{"compound": "ordered Ga₀.₅Al₀.₅P", "space_group": "P4̄m2", "system": "P on the Ga site (P_Ga)", "method": "r2SCAN with HSE06 band edges", "PL FWHM (300 K, electron capture, initial charge +2) [eV]": 0.31}
{"compound": "cadmium lead arsenide CdPb₂As₂", "space_group": "R3̄m", "method": "r2SCAN+rVV10", "B_0 [GPa]": 46}
{"compound": "gallium nitride GaN", "system": "Zn-B pair (Zn_Ga–B_Ga)", "method": "HSE06", "charge-state transition level (0/-1) referenced to the VBM [eV]": 0.54, "charge-state transition level (0/-1) under the CBM [eV]": 2.65}
{"compound": "ordered Ba₁.₅Ca₀.₅GeO₄", "space_group": "P3̄m1", "method": "r2SCAN", "electron DOS effective mass [m0]": 0.42, "conduction-band effective DOS at 300 K [cm⁻³]": 6.8e+18, "CB1–CB2 separation [eV]": 0.64, "effective mass (holes) [m0]": 7.3, "density-of-states mass m_d* for holes [m0]": 10, "valence band effective density of states N_v at 300 K [cm⁻³]": 8.4e+20}
{"compound": "ZrPt₆Zn₅ intermetallic", "space_group": "Cmmm", "method": "r2SCAN", "Fermi-level density of states g(E_F) in the presence of SOC [per eV per atom]": 0.21, "spin-orbit-corrected cohesive energy E_coh [eV atom⁻¹]": 4.35}
{"compound": "magnesium nickel oxide Mg₂NiO₃", "space_group": "Immm", "method": "r2SCAN+U", "remark": "without LO-TO splitting", "highest Γ-point phonon frequency [cm⁻¹]": 520}
{"compound": "Au₅Zn₄ intermetallic", "space_group": "P6₃/mcm", "method": "r2SCAN", "lightness (L*)": 88, "a* (CIELAB colour)": 2, "b* (CIELAB color)": 4, "CIELAB chroma C*": 4}
{"compound": "K₂Cu(CO₃)₂", "space_group": "Fdd2", "method": "r2SCAN", "rms displacement u_rms of K along [100] at T = 298 K [Å]": 0.139, "u_rms(K) along b at 298 K [Å]": 0.128, "K c-axis RMS displacement at 298 K [Å]": 0.151, "rms displacement u_rms of Cu along [100] at T = 298 K [Å]": 0.111, "u_rms(Cu) along b at 298 K [Å]": 0.087, "Cu c-axis RMS displacement at 298 K [Å]": 0.124}
{"compound": "indium boride In₃B₄", "space_group": "P1̄", "method": "r2SCAN", "formation energy per atom [eV atom⁻¹]": 0.04}
{"compound": "Hf4Si2CN", "space_group": "P-3m1", "method": "PBEsol", "mean atomic volume [Å^3/atom]": 14.8}
{"compound": "Ta₃Fe₂Ru intermetallic", "space_group": "P4/mmm", "method": "r2SCAN", "Im ε_inter at ħω = 0.5 eV": 56, "Im ε_inter at ħω = 0.75 eV": 34, "Im ε_inter at ħω = 1 eV": 36, "Im ε_inter at ħω = 1.25 eV": 33, "Im ε_inter at ħω = 1.5 eV": 28, "Im ε_inter at ħω = 2 eV": 26}
{"compound": "CaMg2MnSe4", "space_group": "I4/mmm", "method": "r2SCAN", "electron DOS effective mass [m0]": 0.31, "conduction-band effective DOS at 300 K [cm⁻³]": 4.3e+18, "E(next same-spin CB) − E(lowest CB) [eV]": 0.55, "effective mass (holes) [m0]": 1.1, "density-of-states mass m_d* for holes [m0]": 3.4, "valence band effective density of states N_v at 300 K [cm⁻³]": 1.6e+20}
{"compound": "zirconium sulfide Zr₂S₃", "space_group": "P2₁/m", "measured": "Zr2S3 (cubic): density 4.29 g/cm³ (theoretical density)", "method": "r2SCAN", "density ρ [g/cm^3]": 4.49, "energy relative to the most stable decomposition products [meV atom⁻¹]": -14, "atomization energy per atom [eV atom⁻¹]": 5.92, "density of states at the Fermi energy [per eV per atom]": 0.31}
{"compound": "barium zinc bismuth oxide Ba₂Zn₂Bi₂O", "space_group": "P6₃/mmc", "system": "conduction electrons", "method": "r2SCAN + SOC", "remark": "The undoped crystal's own electrons and holes change the coefficient by 10 μV/K or more up to 10¹⁸ per cm³ at 300 K, up to 10¹⁹ at 600 K and up to 10¹⁹ at 900 K, and the second set's often at heavier doping and lower temperature too. Those values hang on the gap, and on giving electrons and holes the same relaxation time. r2SCAN can close a real gap", "Seebeck coefficient α for a doping density of 1e+18/cm³ at 300 K [μV/K]": -148, "Seebeck coefficient α for a doping density of 1e+19/cm³ at 300 K [μV/K]": -97, "Seebeck coefficient α for a doping density of 1e+20/cm³ at 300 K [μV/K]": -76}
{"compound": "2Ha-TaSe₂", "measured": "density 8.66 g/cm³ (2H); TaSe2 (phase not stated): bulk modulus 44 GPa", "method": "r2SCAN+rVV10", "shear modulus G [GPa]": 27.9, "Young's modulus (Y) [GPa]": 70.0, "ν": 0.25, "density ρ [g/cm^3]": 8.35, "hydrostatic bulk modulus [GPa]": 36.8, "universal anisotropy index (5G_V/G_R + K_V/K_R − 6)": 5.5}
{"compound": "KGaF4", "space_group": "Pnma", "method": "r2SCAN", "electron DOS effective mass [m0]": 0.59, "conduction-band effective DOS at 300 K [cm⁻³]": 1.1e+19, "CB1–CB2 separation [eV]": 0.52, "effective mass (holes) [m0]": 8.6, "density-of-states mass m_d* for holes [m0]": 15, "valence band effective density of states N_v at 300 K [cm⁻³]": 1.4e+21}
{"compound": "SrAlGeH", "space_group": "P3m1", "system": "(101̄0) in-plane biaxial strain of +1%", "method": "MS2", "computed E_gap [eV]": 0.90}
{"compound": "YAuIn", "space_group": "P-62m", "system": "on the lattice of YPdIn", "method": "r2SCAN", "minimum optical phonon frequency ω_min at the Γ point (imaginary modes negative) [cm⁻¹]": 75.02}
{"compound": "NbPd5Zn", "space_group": "P4/mmm", "method": "r2SCAN", "mean atomic volume [Å^3/atom]": 15.6}
{"compound": "NbRu₅Ga₄ intermetallic", "space_group": "P4/mmm", "method": "r2SCAN", "Nb 4d orbital occupancy per atom": 3.9, "band center ε_4d − E_F of occupied Nb states [eV]": -3.57, "Ru 4d orbital occupancy per atom": 7.4, "band center ε_4d − E_F of occupied Ru states [eV]": -2.35, "Ga 4s orbital occupancy per atom": 1.0, "band center ε_4s − E_F of occupied Ga states [eV]": -7.48}
{"compound": "GaPSe4", "space_group": "P21/c", "method": "r2SCAN and r2SCAN+rVV10", "ion-clamped dielectric constant": 6.13, "lattice contribution to the permittivity ε_latt": 1.59, "refractive index": 2.48, "birefringence Δn": 0.241, "sub-gap reflectivity R": 0.180, "electronic dipole polarizability [Å³ per formula unit]": 23.9}
{"compound": "MgTe₂O₅", "space_group": "Pbcn", "method": "r2SCAN shifted to the HSE06 gap", "refractive index along the a axis at 589 nm": 2.07, "index of refraction for b-polarized light (589 nm)": 2.13, "refractive index n_c at 589 nm": 2.17}
{"compound": "BaCu₅Al₂ intermetallic", "space_group": "Immm", "method": "r2SCAN", "formation energy per atom [eV atom⁻¹]": 0.01}
{"compound": "uranium arsenide UAs₂", "space_group": "P4/nmm", "measured": "volume 21.15 Å³/atom (diffraction)", "method": "r2SCAN", "mean atomic volume [Å^3/atom]": 21.9}
{"compound": "barium iridium vanadium oxide BaIrV₂O₈", "space_group": "P3̄", "method": "r2SCAN", "electron DOS effective mass [m0]": 16, "conduction-band effective DOS at 300 K [cm⁻³]": 1.6e+21, "E(next same-spin CB) − E(lowest CB) [eV]": 1.65, "effective mass (holes) [m0]": 5.0, "density-of-states mass m_d* for holes [m0]": 10, "valence band effective density of states N_v at 300 K [cm⁻³]": 8.5e+20}
{"compound": "sodium manganese iron fluoride Na₂MnFeF₇", "space_group": "Imma", "method": "r2SCAN+U shifted to the HSE06 gap", "computed absorption onset relative to the band gap [eV]": 0.02, "optical absorption edge at 10 μm⁻¹ (direct transitions only) [eV]": 2.64, "direct-transition absorption coefficient α(589 nm) [per μm]": 1.4, "theoretical maximum power conversion efficiency of a 0.5 μm thick solar cell from direct absorption [%]": 18.7}
{"compound": "indium arsenide InAs", "system": "Bi-for-In substitution (Bi_In), Δμ at the growth limit of lowest defect ΔH_f", "method": "r2SCAN+rVV10 with HSE06 band edges", "remark": "further charges may be stable", "formation energy (E_F = E_g/2) [eV]": 0.90}
{"compound": "lanthanum manganese germanide LaMnGe₃", "space_group": "Cmmm", "method": "r2SCAN", "V_zz(La) [×10²¹ V/m²]": -0.73, "EFG asymmetry (La)": 0.82, "La quadrupolar coupling magnitude [MHz]": 3.66, "highest pure quadrupole resonance frequency of lanthanum [MHz]": 0.727, "V_zz(Mn) [×10²¹ V/m²]": 2.95, "EFG asymmetry (Mn)": 0.00}
{"compound": "Sc4TiSb5", "system": "(001) film, about 14 Å thick ({100} on the underlying cubic axes), with Y for the outermost Sc", "method": "r2SCAN", "mean density of states in a window of roughly ±0.2 eV centred on E_F [states/eV per atom]": 0.348}
{"compound": "hexagonal Y₂O₂S", "system": "Y interstitial (Yᵢ)", "method": "r2SCAN with HSE06 band edges", "PL FWHM (300 K, hole capture, initial charge +2) [eV]": 0.46}
{"compound": "rhombohedral Bi₂Te₃", "space_group": "R3̄m", "system": "ε_[112̄0] = -1.5%, uniaxial", "method": "rVV10", "energy difference ΔE with respect to the unstrained lattice [meV atom⁻¹]": 1.145, "uniaxial stress (tension positive) [GPa]": -0.678}
{"compound": "silver bismuth oxide Ag₃BiO₃", "space_group": "I4₁", "method": "r2SCAN", "B_0 [GPa]": 63}